Values from experiment

Experiment gives K2PtF6 (trigonal, P-3m1, 9 atoms per cell) a conventional cell volume of 133.3 Å³. Experiments find that Rb2LiVS4 (Fddd, 64 atoms per cell, X-ray diffraction) has a conventional cell volume of 1762 Å³.